DFT results

Compound  Space group  Case  expt.  Functional  Remark  Calculated band gap [eV]
Ta5Pt  Cmmm, #65  -  -  LDA  -  0.00
Hf9Ge5  I4/mcm, #140  spin polarisation off  -  r2SCAN  -  0.00
RbCu2VS4  Ama2, #40  -  band gap = 1.45 eV (optical measurement)  HSE06  -  2.15
Bi2GeO5  Cmc21  -  Bi2GeO5 (orthorhombic, Cmc21): optical gap = 3.35 eV (powder, nanostructure, from absorption edge near 370 nm, nanosheet microflowers, UV-vis diffuse reflectance)  HSE06  -  3.76
HfGe3O8  C2/m, #12  -  -  G0W0 with spin-orbit coupling  -  4.56
monoclinic HfO2  P21/c, #14  +3% strain along [001], no Poisson relaxation  unstrained HfO2 (monoclinic, P21/c): band gap = 5.8 eV  GW (G0W0@HSE06)  -  6.23
BaGaGeH  P3m1  -  -  HSE06  -  0.87
post-perovskite MgGeO3  Cmcm, #63  -  MgGeO3 (Pbca): optical gap = 5.68 eV (polycrystal, 295 K, diffuse reflectance)  HSE06  -  4.71
HgAl2Se2Te2  C2, #5  -  -  GW (G0W0@HSE06)  -  2.38
SrAu2O2  I41/amd, #141  -  -  DSH  -  3.09
CsOs(PO4)2  P-3, #147  -  -  HSE06  -  2.32
FrSm2CuS4  Cmcm, #63  -  -  HSE06  4f levels left out  1.80
NbV2Ge6  C222, #21  -  -  OFR2  -  0.00
Hf2Ta2O9  Ima2, #46  start: r²SCAN  -  GW (G0W0@r²SCAN)  -  4.47
C4H6N2O4S  P-1, #2  -  -  HSE06  -  3.87
Mg2GeO4  Pbam  (010) surface, 4.5 Å film  Mg2GeO4 (spinel, Fd-3m): optical gap = 5.1 eV (film, spectroscopic ellipsometry)  HISS  -  5.41
CuGeF4  C2/c, #15  -  -  HSE06  -  2.76
HfTiWAl2Ga  Cm, #8  superlattice period 1 + 1  -  PBEsol+DMFT  -  0.00
C6H10S6  C2, #5  P = 6 GPa  -  HSE06+D3(BJ)  -  2.28
NiV2O6  P-31m, #162  -  -  HSE06  -  2.59
GaAlTe3  R32, #155  -  -  r²SCAN+D3(BJ)  -  0.00
K2LiBi  Cmcm  -  -  MS0  -  0.69
CdSn3S4  R-3m, #166  -  -  PBEsol  -  0.00
Na4WO2N2  P-1, #2  -  -  HSE06  -  3.26
CaAuF5  P-1, #2  biaxially strained by -0.5% in the (001) plane  -  DD-RSH-CAM  -  8.86
Al6Ge5  R-3c, #167  -  -  HSE06  -  0.83
SrPuNi2P2  P-3m1, #164  -  -  r2SCAN  -  0.00
ZnInAsSe  R3m, #160  biaxially strained by +0.5% in the (0001) plane  -  r2SCAN  -  0.61
ZnWO4  P21/c, #14  -  -  HSE06  -  2.03
Ti3W2MoB4  Amm2, #38  -  -  r2SCAN  -  0.00
Ag2PuO4  P2/m  -  -  HSE06  -  1.83
H-type La2Si2O7  P-1  -  -  DD-RSH-CAM  -  8.60